{"formula": "GeSb4Te7 (hexagonal, P-3m1, 12 atoms per cell)", "source": "experimental", "volume of the unit cell [Å³]": 363}
{"formula": "DyMn2O5 (orthorhombic, Pbam, 32 atoms per cell, powder, 300 K, XRD Rietveld refinement)", "source": "experimental", "volume of the unit cell [Å³]": 353.2}